Q: What does the study of a defect (r2SCAN+rVV10, against HSE06's band edges) give for an oxygen interstitial defect in β-gallium monosulfide in P6<sub>3</sub>/mmc?
A: The mid-gap defect formation energy in the most favourable chemical-potential limit is 0.61 eV and the interstitial E<sub>f</sub> at E<sub>F</sub> = E<sub>g</sub>/2 (elemental chemical potential) is -2.59 eV.

Q: What does DFT-LDA give for rock-salt europium(II) telluride (remark: the same as its TO mode, since it is a metal in this method)?
A: The ν<sub>LO</sub>(Γ) is 131 cm⁻¹.
Experiment gives EuTe (phase not stated) a zone-centre LO phonon of 145 cm⁻¹ (1.8 K, resonant Raman scattering).

Task: estimate the HSE06 hybrid DFT result for C<sub>12</sub>H<sub>8</sub>N<sub>4</sub>Nd<sub>2</sub>O<sub>14</sub> in C2/c (remark: 4f levels left out).
Answer: computed direct band gap 4.54 eV

Q: What does r2SCAN+rVV10 with HSE06 band edges give for the rock salt-structured KCl(110)/Cu<sub>3</sub>Au(111) interface?
A: The n-type Schottky barrier height is 3.02 eV.

Task: estimate the r2SCAN meta-GGA result for C₂MnY₂ in C2/m, no. 12.
Answer: D(E<sub>F</sub>) 0.29 per eV per atom

Task: estimate the r2SCAN meta-GGA result for La<sub>6</sub>N<sub>2</sub>Se<sub>3</sub>S in C2/m.
Answer: Bader volume averaged over La sites 22.4 Å^3, Bader volume averaged over N sites 18.3 Å^3, Bader volume averaged over Se sites 31.8 Å^3 and Bader volume averaged over S sites 26.6 Å^3

Task: estimate the r2SCAN+rVV10 result for Au<sub>2</sub>InGaSe<sub>4</sub> in I-4 (remark: has imaginary modes; without LO-TO splitting).
Answer: maximum zone-center phonon frequency (no LO-TO splitting) 234 cm⁻¹

Q: What does r2SCAN meta-GGA give for Sc<sub>2</sub>Rh<sub>2</sub>Au in P4/mbm?
A: The Fermi-level DOS projected onto Sc 3d orbitals (per eV per Sc atom) is 0.44, the Fermi-level DOS projected onto Rh 4d orbitals (per eV per Rh atom) is 0.41 and the Fermi-level DOS projected onto Au 5d orbitals (per eV per Au atom) is 0.12.

Task: estimate the r2SCAN meta-GGA result for Sc<sub>8</sub>OS<sub>3</sub> in R-3m.
Answer: number of electrons in occupied 3d states per Sc atom 1.8, occupied Sc 3d band centre relative to E<sub>F</sub> -1.77 eV, number of electrons in occupied 2p states per O atom 5.0, occupied O 2p band centre relative to E<sub>F</sub> -6.46 eV, number of electrons in occupied 3p states per S atom 4.7 and occupied S 3p band centre relative to E<sub>F</sub> -5.60 eV

Q: What does r2SCAN meta-GGA give for Ti<sub>3</sub>Mn<sub>3</sub>N in Fd-3m?
A: The total density of states (TDOS) at E<sub>F</sub> is 0.79 per eV per atom.

Task: estimate the r2SCAN meta-GGA result for ZrNiCu<sub>2</sub> in C2.
Answer: mean atomic volume 13.7 Å3/atom

Task: estimate the r2SCAN+rVV10 result for C<sub>11</sub>H<sub>12</sub>FIN<sub>4</sub>O<sub>3</sub> in P1.
Answer: number of electrons in occupied 2p states per N atom 3.5, VBM-referenced center of mass of the occupied N 2p partial DOS -4.99 eV, number of electrons in occupied 5p states per I atom 4.9, VBM-referenced center of mass of the occupied I 5p partial DOS -2.26 eV, number of electrons in occupied 2p states per F atom 5.3 and VBM-referenced center of mass of the occupied F 2p partial DOS -6.52 eV

Task: estimate the r2SCAN + spin-orbit coupling result for Fe<sub>2</sub>Rh<sub>4</sub>InAl in P4/mmm.
Answer: MAE per unit volume -0.46 MJ/m³, MAE -0.16 meV per magnetic atom and spin magnetization μ₀M 0.92 T

Task: estimate the r2SCAN meta-GGA result for GdBN<sub>2</sub> in R-3c.
Answer: mean local plus induced spin moment per Gd atom 7 μ_B

Task: estimate the r2SCAN meta-GGA result for LBGO stillwellite in P3<sub>1</sub> (remark: signs depend on the cell's orientation).
Answer: ionic contribution to the electro-optic coefficient r<sub>33</sub> 0.21 pm/V, ionic contribution to the electro-optic coefficient r<sub>11</sub> -0.16 pm/V, ionic contribution to the electro-optic coefficient r<sub>22</sub> -0.24 pm/V, ionic contribution to the electro-optic coefficient r<sub>51</sub> -0.15 pm/V, ionic contribution to the electro-optic coefficient r<sub>41</sub> -0.19 pm/V and ionic contribution to the electro-optic coefficient r<sub>13</sub> 0.09 pm/V

Q: What does r2SCAN+rVV10 with HSE06 band edges give for a lithium substitutional on beryllium in alpha-beryllium diiodide in Ibam (remark: further charges may be stable)?
A: The zero-phonon transition energy for electron capture by the q = 0 defect is 3.51 eV, the E<sub>rel</sub> (e⁻ capture at q = 0) is 0.71 eV, the average phonon energy for electron capture in charge state 0 is 29 meV, the configuration-coordinate crossing-point barrier for electron capture by the 0 charge state is 2.76 eV, the free-to-bound emission peak (radiative electron capture, initial q = 0) is 2.80 eV and the emission FWHM at 300 K for electron capture in charge state 0 is 0.47 eV.

Task: estimate the r2SCAN meta-GGA result for Y<sub>2</sub>Ni<sub>12</sub>P<sub>7</sub> in P-3.
Answer: plasma frequency 2.47 eV, Fermi-surface rms average of v<sub>F</sub> 2.36 ×10⁵ m/s, electrical resistivity times electron MFP 20.7 ×10⁻¹⁶ Ω m², minimum plasma frequency 1.86 eV, maximum Drude plasma frequency 3.38 eV and ρλ along the most favorable axis 11.8 ×10⁻¹⁶ Ω m²

Task: estimate the r2SCAN meta-GGA result for Nb<sub>4</sub>Sn<sub>2</sub>C in Pbam.
Answer: plasma frequency 2.74 eV, Fermi-surface rms average of v<sub>F</sub> 3.28 ×10⁵ m/s, electrical resistivity times electron MFP 23.5 ×10⁻¹⁶ Ω m², minimum plasma frequency 2.30 eV, maximum Drude plasma frequency 3.00 eV and ρλ along the most favorable axis 19.4 ×10⁻¹⁶ Ω m²

Q: What does r2SCAN meta-GGA give for BaFeRhAs<sub>2</sub> in I-4m2?
A: The Néel point is 254 K, the T<sub>MF</sub> is 539 K, the T<sub>CW</sub> is -770 K, the energy width of the spin-wave spectrum is 112 meV and the maximum magnon velocity v<sub>max</sub> is 60 km s⁻¹.

Q: What does r2SCAN+rVV10 give for AgAlCl4 in I-4?
A: The electron density-of-states effective mass is 0.46 m_e, the effective density of states at the conduction band edge at 300 K is 7.7e+18 per cm³, the energy difference between the first and second conduction bands is 2.00 eV, the hole effective mass is 5.8 m_e, the density-of-states mass m<sub>d</sub>* for holes is 8.4 m_e and the hole effective density of states (Nv) at 300 K is 6.1e+20 per cm³.

Task: estimate the r2SCAN with HSE06 band edges result for a beryllium substitutional on aluminum in 4H-aluminium nitride (on the 2b lattice site, (x, y, z) = (1/3, 2/3, 0.25)) (remark: further charges may be stable).
Answer: (0/-1) defect level above the top of the valence band 1.44 eV and (0/-1) defect level below the bottom of the conduction band 3.87 eV

Task: estimate the r2SCAN meta-GGA result for aluminum orthovanadate (AlVO<sub>4</sub>) in P-1 (temperature: 600 K).
Answer: phonon frequency below which 50% of the heat is carried for a grain size of 100 nm 82 cm⁻¹ and phonon frequency below which 90% of the heat is carried for a grain size of 100 nm 302 cm⁻¹

Task: estimate the r2SCAN+rVV10 result for Cr<sub>3</sub>Ir in Pm-3n ((001) in-plane biaxial strain of +1.5%).
Answer: mean atomic volume 12.4 Å3/atom
In the lab, unstrained Cr3Ir (Pm-3n) shows a volume of 12.85 Å³/atom (diffraction).

Task: estimate the DD-RSH-CAM result for interstitial Mg in ZnInGaO4 in R3m (remark: further charges may be stable).
Answer: (+2/+1) defect level above the top of the valence band 4.36 eV, (+2/+1) defect level below the bottom of the conduction band 0.11 eV, (+1/0) defect level above the top of the valence band 4.44 eV and (+1/0) defect level below the bottom of the conduction band 0.03 eV

Q: What does r2SCAN meta-GGA give for V<sub>2</sub>WO<sub>8</sub> in Cm?
A: The bulk elastic modulus is 95 GPa.

Task: estimate the r2SCAN, against HSE06's band edges result for interstitial Co in YScO3 in Ibca.
Answer: donor level below the CBM 1.56 eV, acceptor level position above E<sub>v</sub> 4.82 eV and distance of the deepest charge transition level from the closer band edge 2.43 eV

Task: estimate the HSE06 hybrid DFT result for an iodine substitutional on tellurium in indium(II) telluride (InTe) in R-3m (remark: further charges may be stable).
Answer: (+1/-1) defect level above the top of the valence band 0.92 eV and (+1/-1) defect level below the bottom of the conduction band 0.04 eV

Task: estimate the r2SCAN meta-GGA result for Mg<sub>2</sub>AuZn in Cmcm.
Answer: ρλ figure of merit along the worst transport axis 22.4 ×10⁻¹⁶ Ω m²

Task: estimate the r2SCAN meta-GGA result for BaCa(SO<sub>4</sub>)<sub>2</sub> in P-3m1.
Answer: energy above hull (E<sub>hull</sub>) 37 meV per atom, cohesive energy 5.11 eV per atom and density ρ 3.21 g/cm3

Task: estimate the r2SCAN meta-GGA result for CaNiAsN in P4/nmm.
Answer: first-neighbor distance r(As–N) 1.80 Å, first-neighbor distance r(Ni–As) 2.31 Å and first-neighbor distance r(Ca–N) 2.34 Å

Q: What does r2SCAN meta-GGA give for fergusonite samarium orthoniobate?
A: The static dielectric constant is 20.2.
In the lab, it shows a static permittivity of 17.3 (polycrystal, 95.6% dense, Hakki-Coleman microwave resonator).

Task: estimate the r2SCAN meta-GGA result for Sc<sub>5</sub>Ni<sub>4</sub>Ga in P4/mmm.
Answer: enthalpy of formation -0.51 eV per atom